Computed values

When NiCo2S4 [Fd-3m] is calculated with MACE-MPA-0 (machine-learned potential), the volume is 14.6 Å³/atom.
When ZrTi2B6 [R-3m] is calculated with PET-OMAD-S (machine-learned potential), the volume is 9.0 Å³/atom.
When hcp yttrium [P6_3/mmc] (ε_biax = +0.5% in the (0001) plane) is calculated with MEAM (force field), the volume is 33.4 Å³/atom. When unstrained Y (P63/mmc) is measured, the volume is 33.01 Å³/atom (diffraction).
When K2AgRhF6 [Cc] is calculated with DFT-PBEsol, the volume is 15.7 Å³/atom.
When CaB3O5F [P2_1] is calculated with DFT-r2SCAN (remark: without LO-TO splitting), the highest zone-center phonon frequency is 1541 cm-1.
When Ag3SbSe3 [R3c] is calculated with PW91 (remark: doubtful: it includes the strain energy of another functional's geometry), the formation energy is -0.14 eV/atom.
We ran DFT-r2SCAN on TiMnBe [Imma] and found that its density is 4.92 g/cm³ and its cohesive energy is 4.04 eV/atom.
We ran DFT-PBEsol on BST50 [Pmm2] (at p = 6 GPa) and found that its mean electronic relative permittivity is 6.476 and its long-wavelength refractive index (mean over directions) is 2.545. As measured, Ba0.5Sr0.5TiO3 (alloy, Pm-3m) has an electronic permittivity of 5.48 (298 K, square of refractive index, film deposited at 50% OMR, refractive index squared) and a refractive index of 2.45 (film, at 470 nm, 298 K).
We ran r2SCAN+U on LiMoP2O7 [P1] and found that its computed band gap is 3.93 eV.
We ran PBEsol0 on GaBAs2 [P-4m2] (+2% biaxial strain in the (001) plane, other dimensions held) and found that its computed band gap is 1.75 eV.
We ran DFT-r2SCAN on anatase TiO2 [I41/amd] and found that its formation energy is -3.33 eV/atom. In experiments on it, the formation enthalpy is -939.7 kJ/mol (anatase, 298 K).
When MgZnO2 [P-4m2] (ε_biax = +1.6% in the (100) plane) is calculated with PET-OMat-S+D3(BJ) (machine-learned potential), the energy relative to the unstrained cell is 4.139 meV/atom and the mean in-plane stress, positive in tension is 3.454 GPa.
When Sr2La3N3H4 [I4/mmm] is calculated with DFT-r2SCAN, the energy above competing phases is 53 meV/atom.
When WTi2V2C5 [R3m] (+2.4% biaxial strain in the (0001) plane) is calculated with GFN1-xTB (tight binding), the energy relative to the unstrained cell is 16.15 meV/atom and the mean in-plane stress, positive in tension is 11.07 GPa.
We ran DFT-r2SCAN on SnSi3 [P3m1] (-0.8% biaxial strain in the (0001) plane) and found that its volume is 23.1 Å³/atom.
When IrSi3BAs4 [P1] is calculated with DFT (LDA), the density is 6.40 g/cm³.
When Ir5Zn2SiB2 [P4/mbm] is calculated with DFT-r2SCAN, the volume is 12.4 Å³/atom.
We ran PET-OMat-S (machine-learned potential) on ZrVWC2 [R3m] (ε_biax = -1.2% in the (0001) plane) and found that its energy relative to the unstrained cell is 4.605 meV/atom and its mean in-plane stress, positive in tension is -4.847 GPa.
When YGa2 [P6/mmm] (-2.25% biaxial strain in the (11-20) plane) is calculated with DFT-PBEsol, the strain normal to the (11-20) plane is 1.280 %.
We ran DFT-PBEsol on TaNbC2 [P4/mmm] and found that its elastic constant C13 is 105.7 GPa, its elastic constant C33 is 804.1 GPa, its elastic constant C44 is 192.4 GPa, its Drude plasma energy (mean over directions) is 7.780 eV, its Drude plasma energy (in the basal plane) is 7.739 eV and its Drude plasma energy (along c) is 7.861 eV.
We ran r2SCAN+rVV10 on ThB2C [R-3m] and found that its share of sunlight that a flat surface absorbs is 51 %, its plasmonic quality −ε1/ε2 at 633 nm is 0.00 and its reflectance at 633 nm is 48 %.
When NaGa2 [P6/mmm] is calculated with DFT-r2SCAN, the density is 4.44 g/cm³, the energy above competing phases is 67 meV/atom, the cohesive energy is 2.41 eV/atom and the states at Fermi level is 0.28 per eV per atom.
When Rb2GeBr2Cl2 [I4/mmm] is calculated with DFT-HSE06, the computed least direct gap is 1.58 eV.
We ran DFT-HSE06 on palladium tetrafluoride [R-3] and found that its computed least direct gap is 1.17 eV.